| Crystal | Space group | System | Method | Result | observed |
|---|---|---|---|---|---|
| RbCoO2 | Ama2 | - | r2SCAN+U | max. atomic moment 2.68 μ_B; saturation magnetisation μ_0M_s 0.00 T; E(lowest non-FM order) − E(FM) -302 meV per magnetic atom | - |
| trigonal Cd2ZnGe3O9 | P-3 | - | r²SCAN | conduction-band density of states effective mass 0.24 m0; smallest principal value of the conduction-band effective mass tensor 0.24 m0; electron effective mass in the heaviest direction 0.25 m0; energy separation to the next conduction band at the CBM 1.69 eV; hole density-of-states effective mass 9.07 m0; effective hole mass mh* along the direction of smallest mass 3.56 m0 | - |
| brannerite-type ZnV2O6 | C2/m | - | HSE | calculated smallest direct band-gap energy Eg,dir 3.72 eV | smallest direct gap = 2.6 eV (powder, diffuse reflectance) |
| CaC2-type YC2 | - | at 3 GPa | r²SCAN | atomic volume 13.6 A^3/atom | YC2 (I4/mmm) at ambient pressure: volume = 13.95 Å³/atom (diffraction) |
| half-Heusler TiPtGe | F-43m | at 3 GPa | GGA-PBEsol | Poisson's ratio (Voigt–Reuss–Hill average) 0.339; vL (polycrystal) 5.120 km s⁻¹; polycrystalline transverse sound velocity 2.530 km s⁻¹; θD^el 328.9 K | - |
| LiNbO3-type MgSiO3 | - | - | HSE | calculated VBM–CBM gap 7.50 eV | MgSiO3 (enstatite, Pbca): band gap = 8.8 eV (300 K, normal-incidence specular reflectance) |
| tetragonal Ti2CuAl | P4/mmm | - | MACE-MPA-0 (machine-learned potential) | Voigt–Reuss–Hill shear modulus 52.56 GPa; VRH Young's modulus 138.1 GPa; C11 174.2 GPa; C12 92.83 GPa; C13 106.2 GPa; C33 155.7 GPa | - |
| GdBiFe2O6 | Pmc21 | - | PBE+U | enthalpy of formation -2.25 eV per atom | - |
| tetragonal Bi2OS2 | P4/nmm | free-standing 2D crystal, 1 layer | PBE+D3(BJ) | cleaving energy 0.71 J/m^2 | - |
| Chevrel-phase NaMo6Se8 | - | - | r2SCAN, from the Fermi surface | mean free-carrier plasma frequency ωpl 1.35 eV | - |
| cubic TaWNbRu | F-43m | - | MACE-MPA-0 (machine-learned potential) | minimum optical phonon frequency ω_min at the Γ point (imaginary modes negative) 132.8 cm-1 | - |
| L12 LuPt3 | Pm-3m | - | GGA-PBEsol | minimum optical phonon frequency ω_min at the Γ point (imaginary modes negative) 122.5 cm-1; EPC constant λ 0.269; 300 K electron mean free path 10.41 nm | - |
| 3R-AgNiO2 | R-3m | - | GGA-PBE | atomic volume 11.7 A^3/atom | volume = 11.45 Å³/atom (diffraction) |
| CsInSe2 | I-42d | - | r2SCANh | enthalpy of formation -1.13 eV per atom | - |
| rhombohedral CsPt3Pb4 | R-3m | - | r2SCAN, from the Fermi surface | mean free-carrier plasma frequency ωpl 2.74 eV | - |
| orthorhombic PtHfO4 | Cmmm | start: HSE06 | G0W0 from HSE06 | minimum direct G0W0 band gap (HSE06 starting point) 2.88 eV; difference between the lowest direct and fundamental band gaps (E_dir − Eg) from G₀W₀ on top of HSE06 0.00 eV | - |
| OsSbSe | P21/c | - | r²SCAN | net spin moment 0.00 μB/atom | - |
| trigonal PtS2 | P-3m1 | free-standing 2D crystal, 1 layer | PBE+D3(BJ) | calculated VBM–CBM gap 1.82 eV | PtS2 (P-3m1): optical gap = 1.6 eV (nanostructure, 1 layer) |
| hexagonal TiCr2AlC2 | P63/mmc | - | r²SCAN | bulk modulus K 164 GPa | - |
| cubic SrRu3C | Pm-3m | - | r²SCAN | density 9.02 g/cm³; cohesive energy Ec 5.26 eV per atom; D(EF) 0.85 per eV per atom | - |
| PtSeS | P212121 | - | r2SCAN+D4 | net spin moment 0.00 μB/atom | - |
| rhombohedral In2PAs | R-3m | - | GGA-PBEsol | minimum optical phonon frequency ω_min at the Γ point (imaginary modes negative) 98.10 cm-1 | - |
| tetragonal PrPd2Si2 | I4/mmm | - | r²SCAN | shear modulus G 62 GPa; Young's modulus (Y) 162 GPa | - |
| Mn2SeS | P4mm | - | r²SCAN | max. atomic moment 4.01 μ_B; saturation magnetisation μ_0M_s 0.00 T; E(lowest non-FM order) − E(FM) -359 meV per magnetic atom | - |